W2TiSe2S4 (space group P3m1) by r2SCAN+rVV10 → Ti 3d projected DOS at the Fermi level (states/eV per Ti atom) 0.38, W 5d projected DOS at the Fermi level (states/eV per W atom) 0.030, Se 4p projected DOS at the Fermi level (states/eV per Se atom) 0.052, S 3p projected DOS at the Fermi level (states/eV per S atom) 0.008
Mo3In2O12 (space group R-3c) by r2SCAN+rVV10 → cell volume per atom 19.4 Å³/atom
CuCa2O3 (space group Immm), +2% biaxial strain in the (100) plane, other dimensions held by HSE06 hybrid DFT (remark: without LO-TO splitting) → highest phonon wavenumber at q = 0 (without LO–TO splitting) 580 1/cm [experiment: unstrained CuCa2O3 (Immm): highest zone-centre phonon = 670 cm⁻¹ (powder, FTIR transmission)]
TlGeBrF2 (space group P21/m) by r2SCAN+rVV10 → mh at 11° to [100] 0.48 m0, effective mass of holes at 11° to the ab-plane normal 1.3 m0, hole effective mass along b 1.7 m0
MgMn2Fe2P4O16 (space group P1) by r2SCAN+U shifted to the HSE06 gap → calculated onset–gap separation (E_onset − E_gap) 0.03 eV, direct absorption edge (α = 10 μm⁻¹) 0.97 eV, absorption coefficient at 589 nm from direct transitions 5.2 per μm, theoretical maximum power conversion efficiency of a 0.5 μm thick solar cell from direct absorption 22.0 %
Cr2TeSe2 (space group Immm) by r2SCAN meta-GGA → stiffness coefficient c44 18.0 GPa, stiffness coefficient c55 46.8 GPa, stiffness coefficient c66 30.8 GPa
Al2MgSiAs4 (space group Pc) by r2SCANh → calculated minimum vertical gap between the valence and conduction bands 1.99 eV, calculated E_gap with SO coupling 1.88 eV, mass density 3.65 g/cc, decomposition energy ΔEd (compound minus competing phases) 25 meV/atom
Nb3Ge5 (space group P21/c) by r2SCAN meta-GGA → cell volume per atom 16.5 Å³/atom
Pd5Ni (space group P4/mmm) by BEEF-vdW → cell volume per atom 15.1 Å³/atom
Tm4O4(BO3)Cl (space group P21/c), N on O's site, site 4e at 0.27 0.11 0.96 by r2SCAN with HSE06 band edges → emission FWHM at room temperature for electron capture in charge state 0 0.73 eV
BiRu2O5 (space group Pnma) by r2SCAN+rVV10 → cell volume per atom 11.2 Å³/atom
Mg2BaP2O8 (space group P-3) by SevenNet-0 (machine-learned potential) (remark: without LO-TO splitting) → highest phonon wavenumber at q = 0 (without LO–TO splitting) 1136 1/cm
zinc-blende BiGa (space group F-43m) by r2SCAN+rVV10 → bulk modulus B0 45 GPa
YB2C2 (space group I4/mcm) by r2SCAN meta-GGA → average interband dielectric loss factor ε″ over the 800–2500 nm band 0.71
Heusler VRu2Si by r2SCAN meta-GGA → first-neighbor distance r(Ru–Si) 2.55 angstrom, first-neighbor distance r(Ru–V) 2.55 angstrom
VRbBr3(10-10) slab (space group P63cm), top layer half a plane of Br, then RbVBr by r2SCAN+U+rVV10 → Δz of surface Br (positive away from the slab center) -0.07 angstrom
MgYb2S4 thiospinel(110) slab, top layer YbS2, then YbMgS2, from the bulk band edges by r2SCAN meta-GGA → surface IP 5.17 eV
ScRbFr2F6 (space group Fm-3m) by HSE06 hybrid DFT → calculated band-gap energy 8.37 eV
SrB2O4 (space group Pbcn), Be on B's site, in the growth that favours it most by r2SCAN with HSE06 band edges → E_form (EF at midgap) 0.95 eV
CaCuCmO3Cl (space group P4/nmm) by r2SCAN+U → maximum spin moment within an atomic sphere 6.33 μ_B
Sn3Ag4MgSr2 (space group P-4m2), 119Sn Mössbauer spectrum by r2SCAN meta-GGA → ⟨δ⟩ relative to CaSnO3 or SnO2 1.91 mm/s
Li8Be5B6O18 (space group P-1) by HSE06 hybrid DFT → calculated band-gap energy 7.67 eV
crystalline CrMo electrode on a-Al2O3, interfacial oxygen 4.5 nm⁻² by r2SCAN with HSE06 band edges (remark: a learned potential made the glass; doubtful) → p-type barrier height 4.073 eV
MoWCd2N4 (space group P-6m2) by r2SCAN meta-GGA → cell volume per atom 11.4 Å³/atom
amorphous Ti50Al50 by r2SCAN meta-GGA (remark: a learned potential made the glass; some cells are partly ordered) → ρ 3.75 g/cc
PbCoFe14 (space group Cmmm) by r2SCAN meta-GGA → net magnetization 2.38 μB/atom
HfRh3Ga2 (space group P-3m1) by r2SCAN meta-GGA → Im ε_inter at ħω = 0.5 eV 33, Im ε_inter at ħω = 0.75 eV 25, Im ε_inter at ħω = 1 eV 16, Im ε_inter at ħω = 1.25 eV 15, Im ε_inter at ħω = 1.5 eV 21, Im ε_inter at ħω = 2 eV 15
Ga16AuSr7Te16Se16 (space group P2) by r2SCAN meta-GGA → G 16 GPa, Young's modulus (Y) 39 GPa
MnBO3 (space group C2/c), at 600 K by r2SCAN+U → phononic part of the thermal conductivity 7.4 W/m·K, lattice thermal conductivity κ_pure of isotopically pure material 7.5 W/m·K, lattice thermal conductivity at a crystallite size of 100 nm 6.2 W/m·K, phonon thermal diffusivity 1.9 mm²/s, isochoric heat capacity per unit volume 3.83 MJ/(m³ K), heat-capacity-weighted anharmonic phonon linewidth as a percentage of frequency 2.1
Tm2CaO4 (space group Fd-3m), temperature: 600, mass of: Ca, mass: 167.0 by Boltzmann equation in r2SCAN, with Ca's mass set to 167 → orientation-averaged phonon thermal conductivity at 600 K from the Boltzmann transport equation using r²SCAN and a modified mass for one element 6.84 W/m·K, maximum directional κL at 600 K from the r2SCAN phonon Boltzmann transport equation with one element's mass modified 6.84 W/m·K, r2SCAN BTE phonon thermal conductivity κph in the direction of poorest heat conduction at 600 K, with one element assigned a different mass 6.84 W/m·K, κ_lat anisotropy ratio (max/min) at 600 K from the r2SCAN phonon BTE with mass substitution on a single element 1.00, κ_lat (avg., isotopically pure, 600 K, r2SCAN-BTE, mass of one element modified) 6.89 W/m·K, mean relative phonon linewidth at 600 K (BTE, r2SCAN, one element's mass changed) 3.64 %
LiTa3O8 (space group C2/c) by r2SCAN meta-GGA → square root of the per-axis mean-square displacement (MSD) of Li at 298 K 0.148 angstrom, square root of the per-axis mean-square displacement (MSD) of Ta at 298 K 0.066 angstrom, square root of the per-axis mean-square displacement (MSD) of O at 298 K 0.080 angstrom
Mg3Cs4H10 (space group Cmce), interstitial magnesium (Mg_i) by r2SCAN with HSE06 band edges (remark: further charges may be stable) → number of singly occupied orbitals in the +2 charge state 0.00, number of singly occupied orbitals in the +1 charge state 1, number of singly occupied orbitals in the 0 charge state 0.00